Computed values

formula & symmetry & case & observed & theory & remark & result \\
\hline
Zr$_2$ScSb$_2$ & P4/mbm, tetragonal & - & - & r2SCAN meta-GGA & - & plasma frequency 1.77 eV; rms Fermi velocity 2.30 ×10⁵ m/s; resistivity times mean free path 37.9 ×10⁻¹⁶ Ω m²; lowest plasma frequency 1.31 eV; highest plasma frequency 2.43 eV; resistivity times mean free path along best axis 20.6 ×10⁻¹⁶ Ω m² \\
2H β-gallium selenide & - & Ga-site Nb (NbGa), 1 in 16 & undoped GaSe (P63/mmc): band gap 2.01 eV (295 K, photoluminescence peak) & GW (G0W0@r2SCAN) & - & theoretical widest gap near the Fermi level 1.067 eV; theoretical gap between filled and empty levels 1.067 eV \\
AlVO$_4$ (aluminum vanadate) & I-43d, cubic & - & - & r2SCAN meta-GGA & - & volume 18 Å³ per atom \\
NpY$_2$Rb$_3$Se$_6$ & C2/m, monoclinic & - & - & r2SCAN+rVV10 shifted to the HSE06 gap & - & theoretical onset above band gap 0.15 eV; onset of direct absorption at 10 per μm 4.06 eV; direct absorption at 589 nm 0.00 per μm; efficiency of an ideal solar cell 0.5 μm thick by direct absorption 15.5 % \\
NaCaB5O6(OH)6·5H2O & P-1 & - & - & r2SCAN+rVV10 & - & electrons per atom (filled shells, H 1s) 0.4; band centre from the valence band top (filled shells, H 1s) -6.41 eV; electrons per atom (filled shells, B 2p) 1.1; band centre from the valence band top (filled shells, B 2p) -5.04 eV; electrons per atom (filled shells, O 2p) 5.0; band centre from the valence band top (filled shells, O 2p) -3.11 eV \\
NiTaSi$_4$ & R-3m, rhombohedral & - & - & r2SCAN meta-GGA & - & density of states within about 0.2 eV of the Fermi level 0.413 states/eV per atom; Drude plasma energy (mean over directions) 4.855 eV; resistivity times mean free path, ρλ (mean over directions) 12.26 10⁻¹⁶ Ω m²; resistivity times mean free path, ρλ (in the basal plane) 13.04 10⁻¹⁶ Ω m² \\
NbCs$_2$Cl$_2$F$_4$ & C2/m, monoclinic & - & - & r2SCAN+rVV10 & - & hole mass (normal to the bc plane) 14 m_e; hole mass (along c) 36 m_e; hole mass (along b) 47 m_e \\
V$_5$CdTl$_4$O$_{15}$Cl & P4, tetragonal & - & - & r2SCAN meta-GGA & - & hole mass (in the ab plane) 3.9 m_e; hole mass (along c) 1.4 m_e \\
Tl$_2$CsSbBr$_6$ & R3, rhombohedral & - & - & r2SCAN+rVV10 & - & electrons per atom (filled shells, Cs 5p) 6.0; band centre from the valence band top (filled shells, Cs 5p) -7.37 eV; electrons per atom (filled shells, Tl 6s) 2.0; band centre from the valence band top (filled shells, Tl 6s) -3.62 eV; electrons per atom (filled shells, Tl 6p) 0.8; electrons per atom (filled shells, Sb 5s) 2.0 \\
Ni$_2$Pd & C2/m, monoclinic & - & - & DFT-LDA & - & magnetic moment 0.6 μB per atom \\
TaNaLi$_2$S$_4$ & P-42m, tetragonal & +4.5% biaxial strain in the (001) plane, other dimensions held & - & DFT-LDA & - & energy relative to the unstrained cell 10.40 meV/atom; mean in-plane stress, positive in tension 1.143 GPa \\
Cs$_5$OCl$_2$F & Cmc2$_1$, orthorhombic & - & - & r2SCAN+SOC & - & r2SCAN gap with the coupling 2.12 eV \\
Ga$_{10}$NiLa$_2$ & I4/mmm, tetragonal & - & - & r2SCAN meta-GGA & - & resistivity at 300 K (a) 22 μΩ cm; resistivity at 300 K (c) 73 μΩ cm \\
Y$_2$BaS$_4$ & Pnma, orthorhombic & Y 3d5/2 core-level photoemission & - & HSE06 hybrid DFT & - & binding energy from the valence band top 154.90 eV \\
Sr$_3$Ga$_3$NbSi$_2$O$_{14}$ (SNGS) & P321, trigonal & - & - & r2SCAN meta-GGA & - & largest Pockels coefficient 0.39 pm/V; largest n3r 2.29 pm/V; largest n3r over the permittivity along the field 0.19 pm/V \\
sulvanite-type copper tantalum telluride & - & Te-site F (FTe), in the growth that favours it most & - & r2SCAN+rVV10 with HSE06 band edges & further charges may be stable & formation energy with Fermi level in mid gap 2.28 eV \\